When CuNbO3 [C2/m, #12] is calculated with GGA-PBEsol, the atomic volume is 13.8 Å^3/atom. In the lab, it shows a volume of 13.54 Å³/atom (diffraction).
When double perovskite He2CaZrF6 is calculated with r²SCAN, the electron DOS mass mde is 13 m_e, the Nc at room temperature is 1.2e+21 cm^-3, the ΔE to next CB is 0.00 eV, the hole effective mass is 5.6 m_e, the DOS effective mass m*_DOS (holes) is 21 m_e and the valence band effective density of states Nv at room temperature is 2.4e+21 cm^-3.
We ran r²SCAN+rVV10 with HSE06 band edges on hexagonal WS2(0001) deposited on cubic SiGe(110) and found that its ΔEv (WS2 relative to SiGe) is -0.28 eV and its ΔEc (WS2 relative to SiGe) is 0.22 eV.
When MgInSn [I4mm, #107] is calculated with r²SCAN, the 5s-projected local density of states at the Fermi level per eV per indium atom is 0.14, the 5p-projected local density of states at the Fermi level per eV per indium atom is 0.39, the 5s-projected local density of states at the Fermi level per eV per tin atom is 0.10 and the 5p-projected local density of states at the Fermi level per eV per tin atom is 0.51.
We ran r²SCAN on Ca2Rh3Zn [R-3m] and found that its bulk modulus B is 115 GPa.
We ran r²SCAN on MnNi2InN [P4/mmm, #123] and found that its 5p orbital population per In atom (occupied states) is 2.4, its normalized first moment of the occupied In 5p projected density of states about EF is -3.89 eV, its 2p orbital population per N atom (occupied states) is 4.3 and its normalized first moment of the occupied N 2p projected density of states about EF is -6.24 eV.
We ran HSE on a complex of Hf-site Ca and Hf-site Zr (Ca_Hf–Zr_Hf) in m-HfO2 (remark: the host may rearrange around Ca_Hf–Zr_Hf(0); the host may rearrange around Ca_Hf(0)) and found that its pairing energy for Fermi level at the host's own trapped hole's level (positive means attraction) is 0.03 eV and its pairing energy for neutral defects (positive means attraction) is 0.03 eV.
When ZrSiO [P4/nmm, #129] is calculated with r²SCAN, the atomic volume is 13.2 Å^3/atom.
When CaLa2Al9 [R-3m, #166] is calculated with r²SCAN, the D(EF) is 0.51 per eV per atom.
When SrCuCrS3 [P21/m] is calculated with r²SCAN, the 11 component of the elastic stiffness tensor in Voigt notation is 81.7 GPa, the 12 component of the elastic stiffness tensor in Voigt notation is 39.7 GPa, the 13 component of the elastic stiffness tensor in Voigt notation is 51.4 GPa, the 22 component of the elastic stiffness tensor in Voigt notation is 156 GPa, the 23 component of the elastic stiffness tensor in Voigt notation is 36.3 GPa and the 33 component of the elastic stiffness tensor in Voigt notation is 132 GPa.
We ran r²SCAN on scheelite-type BaWO4 [I41/a] and found that its Ba-projected mean phonon frequency is 102 cm⁻¹, its W-projected mean phonon frequency is 191 cm⁻¹ and its O-projected mean phonon frequency is 438 cm⁻¹.
When Ca3Ag2In [P4/mmm, #123] is calculated with r²SCAN, the calculated Eg is 0.00 eV.
We ran r²SCAN+rVV10 on Ra3TeSe2 [P-3m1] and found that its calculated min. direct gap is 2.39 eV and its calculated E_gap with SO coupling is 1.98 eV.
We ran r²SCAN on the (1 1 1) face of Ti3ZnC [Pm-3m, #221] (outermost layer C, subsurface Ti3Zn) and found that its work function Φ is 5.48 eV.
When perovskite YTiO3 [Pnma, #62] is calculated with r²SCAN+U, the maximum magnetic moment on an individual atom is 0.68 μB, the volume magnetization μ0M is 0.20 T and the energy change from FM to the most stable non-FM ordering is 5 meV per magnetic atom. Measurements on YTiO3 (Pnma) find an ordered moment of 0.77 μB (powder, for Ti, low temperature, neutron diffraction) and a saturation moment per atom of 0.16 μB (orthorhombic GdFeO3-type perovskite, single crystal, magnetometry).
We ran r²SCAN on Ti2Ni3Ir3 [Pmmm, #47] and found that its density of states at the Fermi level with spin-orbit coupling is 0.55 per eV per atom and its cohesive energy per atom with spin-orbit coupling (SOC) is 5.89 eV atom⁻¹.
When the (10-10) face of ordered Cd0.5Zn0.5Te [P3m1, #156] (outermost layer ZnTe, subsurface CdTe, from the bulk band edges) is calculated with r²SCAN+rVV10, the surface ionization potential is 5.42 eV.
We ran r²SCAN+rVV10 on RbAuTe4 [C2/c] and found that its Au–Te nearest-neighbor distance is 2.65 Å and its Rb–Te nearest-neighbor distance is 3.64 Å.
When the (001) surface of Ca2CdAs2 [Cmc21] is calculated with r²SCAN+rVV10 (remark: may be polar), the surface formation energy is 0.88 J/m².
We ran r²SCAN on RbMoO3(IO3) [Pna21, #33] and found that its atomic volume is 16.4 Å^3/atom.
When Cs2LiEuBr6 [Fm-3m] is calculated with r²SCAN+rVV10, the asymmetry parameter η of the Br EFG tensor is 0.22, the Br quadrupolar coupling magnitude is 74.7 MHz and the highest NQR transition frequency for Br is 37.7 MHz.
We ran HSE on layered perovskite Sr2Nb2O7 [Cmc21, #36] (-1% strain applied along the [100] axis) and found that its calculated Eg is 4.24 eV. Experimentally, unstrained Sr2Nb2O7 (layered perovskite, Cmc21) has a band gap of 3.9 eV.
We ran PBEsol+DMFT on TiNb3 [P4/nmm, #129] and found that its calculated Eg is 0.00 eV.
When Mg3TaPt12 [P4/mmm, #123] is calculated with r²SCAN, the 5d-projected local density of states at the Fermi level per eV per tantalum atom is 0.29 and the 5d-projected local density of states at the Fermi level per eV per platinum atom is 0.78.
When chalcopyrite CuGaTe2 [I-42d, #122] (at T = 600 K) is calculated with r²SCAN+rVV10, the phononic part of the thermal conductivity is 5.6 W/(m K), the isotopically pure lattice thermal conductivity is 5.6 W/(m K), the κ_lat (grain size 100 nm) is 3.1 W/(m K), the thermal diffusivity due to phonons is 3.7 mm²/s, the constant-volume heat capacity is 1.52 MJ/(m³ K) and the mode-heat-capacity-weighted average anharmonic linewidth as a percentage of frequency is 3.0.
We ran r²SCAN on a neutral Nb monovacancy (V_Nb) in Ba3ZnNb2O9 [P-3m1, #164] (under niobium-rich conditions) and found that its unrelaxed formation energy E_f is 18.52 eV and its net magnetic moment change Δμ is 1 μB.
When ZnFeSnO4 [P4122, #91] is calculated with r²SCAN+U shifted to the HSE06 gap, the n(E ⊥ c) at 589 nm is 2.07 and the refractive index along the c axis at 589 nm is 2.06.
We ran r²SCAN on VRh6Sb [P4/mmm, #123] and found that its Drude plasma frequency is 4.22 eV, its vF,rms is 4.25 ×10⁵ m/s, its ρλ is 12.3 ×10⁻¹⁶ Ω m², its lowest plasma frequency ωp is 3.88 eV, its maximum plasma frequency is 4.39 eV and its best-axis ρλ is 11.6 ×10⁻¹⁶ Ω m².
We ran the study of doping limits (r²SCAN, against HSE06's band edges) on MgHgSi2As4 [I-4] and found that its CBM energy minus n-type Fermi-level pinning energy is 0.10 eV, its lowest Fermi level attainable by p-type doping, referenced to the VBM is 0.06 eV and its doping limit (lesser of n-type and p-type) is 0.06 eV.
We ran r²SCAN on BaSc2F8 [C2/m] and found that its most intense Raman peak is 198 cm⁻¹, its area percentage of the strongest Raman peak is 23, its Raman efficiency dS/dΩ of the most intense line is 24 ×10⁻⁹ per cm per sr, its summed Raman efficiency ΣS_i (all peaks) is 100 ×10⁻⁹ per cm per sr and its mean optical dielectric constant is 2.69.
We ran r²SCAN+rVV10 on MnScInTe3 [P21/m] and found that its 5p orbital population per In atom (occupied states) is 1.1, its 5s orbital population per Te atom (occupied states) is 1.8, its VBM-referenced center of mass of the occupied Te 5s partial DOS is -11.45 eV, its 5p orbital population per Te atom (occupied states) is 4.6 and its VBM-referenced center of mass of the occupied Te 5p partial DOS is -2.96 eV.
We ran r²SCAN on Y3Ni3Cu [Cmcm, #63] and found that its volume-normalized absorption cross section of a small nanosphere in water (400–700 nm) is 16 μm²/μm³ and its volume-normalized absorption cross section of a small nanosphere in water (700–1350 nm) is 5.2 μm²/μm³.